K2NiF4-type Ca2SiO4 | hybrid DFT (HSE06) | calculated band gap 6.12 eV
rhombohedral ErScO3 (space group No. 148) | hybrid DFT (HSE06) (remark: 4f levels left out) | calculated band gap 6.34 eV
hexagonal BaNiAs (space group No. 187) | r2SCAN+rVV10 | calculated band gap 0.00 eV
hexagonal Rb(ClO4)Ne (space group No. 186) | hybrid DFT (HSE06) | calculated band gap 7.62 eV
trigonal Ba5Nb4O15 (space group No. 164) | hybrid DFT (HSE06) | calculated band gap 4.13 eV [experiment: band gap 3.59 eV (powder, UV-vis diffuse reflectance)]
Tb5O4I3Cl4 (space group R-3) | hybrid DFT (HSE06) (remark: 4f levels left out) | calculated band gap 3.98 eV
monoclinic Ta2O2Cl5 (space group No. 12) | hybrid DFT (HSE06) | calculated band gap 1.94 eV
tetragonal Mn2Cu5GaAs2 (space group No. 139) | r2SCAN+rVV10 | calculated band gap 0.00 eV
monoclinic K5I4Br (space group No. 12) | r2SCAN+rVV10 | calculated band gap 4.51 eV
triclinic Mg2B2O5 (space group No. 2) | evGW0 | calculated band gap 9.20 eV
cubic FrTlSnBr6 (space group No. 216) | HSEsol | calculated band gap 2.40 eV
trigonal HfZr2Se4S2 (space group No. 164) | r2SCAN+rVV10 | calculated band gap 0.69 eV
CsHgCl3 (space group I4/mcm) | hybrid DFT (HSE06) | calculated band gap 1.36 eV
monoclinic TlBaScBr6 (space group No. 7) | hybrid DFT (HSE06) | calculated band gap 4.01 eV
tetragonal Mg(BH4)2 (space group No. 118) | r2SCAN+rVV10 | calculated band gap 6.30 eV
orthorhombic Cs2K3Cd5P5 (space group No. 38) | DFT (r2SCAN) | calculated band gap 0.56 eV